Computed values

- Ni8O9 in P-31m: r2SCAN+U (remark: the magnetic order is undecided) largest site-resolved magnetic moment 1.67 Bohr magnetons, spontaneous magnetization 0.73 T, magnitude of the spin polarisation P at the Fermi energy 100 %, FM stabilisation energy against the most favourable competing order -8 meV per magnetic atom
- CaNO2Ta in Pmc21: r²SCAN 44 component of the elastic stiffness tensor in Voigt notation 82.8 GPa, 55 component of the elastic stiffness tensor in Voigt notation 116 GPa, 66 component of the elastic stiffness tensor in Voigt notation 104 GPa
- InAl2N3 in Cc, holes: HSE06 + spin-orbit coupling Seebeck coefficient at room temperature and a carrier concentration of 1e+18 cm⁻³ 654 uV/K, Seebeck coefficient at room temperature and a carrier concentration of 1e+19 cm⁻³ 456 uV/K, Seebeck coefficient at room temperature and a carrier concentration of 1e+20 cm⁻³ 263 uV/K, Seebeck coefficient at room temperature and a carrier concentration of 1e+21 cm⁻³ 97 uV/K
- Rb3Pa3UN8 in R-3m: r2SCAN shifted to the HSE06 gap long-wavelength refractive index 2.31, high-frequency dielectric constant ε∞ 5.36, refractive index at a wavelength of 589 nm 2.43, double refraction at long wavelengths 0.415, Δn at 589 nm 0.487, Abbe value 15
- C9Fe4La7 in C2/m: r²SCAN La 5d partial density of states at the Fermi level per eV per La atom 0.31, La 4f partial density of states at the Fermi level per eV per La atom 0.041, Fe 3d partial density of states at the Fermi level per eV per Fe atom 0.26, C 2p partial density of states at the Fermi level per eV per C atom 0.060
- Hf2VB6 in P6/mmm: r²SCAN magnetization M 0.00 μ_B/atom
- C11H17NO3 in P1: r2SCAN+rVV10 volume 8.3 A^3/atom; vs experiment: volume 8.79 Å³/atom (150 K, diffraction)
- Sr2FeTaO6 in P4/mmm, +1% biaxial strain in the (001) plane: PBEsol+DMFT calculated bandgap energy 0.00 eV; vs experiment: Sr2FeTaO6 (alloy, Pnma): band gap 2.08 eV (nanostructure, diffuse reflectance)
- CuO in P42/mmc: MACE-MPA-0 (machine-learned potential) (remark: without LO-TO splitting) highest Γ-point phonon frequency 459 cm-1; vs experiment: CuO (monoclinic tenorite, C2/c): highest zone-centre phonon 633.5 cm⁻¹ (powder, in situ Raman)
- As6Ca3HfZr2 in C2/m: r²SCAN 46 component of the elastic stiffness tensor in Voigt notation 19.5 GPa
- Bi2HgSn2 in P-1, (001)-oriented surface, 11.5 Å thick film: r²SCAN electronic density of states near the Fermi level (within about 0.2 eV) 0.529 states/eV per atom
- MgS3Zn2 in Imm2, temp. 300 K: r²SCAN cubic force at classical thermal amplitudes (% of harmonic) 21, four-phonon share of heat-carrying phonon scattering in per cent 9, coherences' conductivity κC as a percentage of total lattice thermal conductivity 1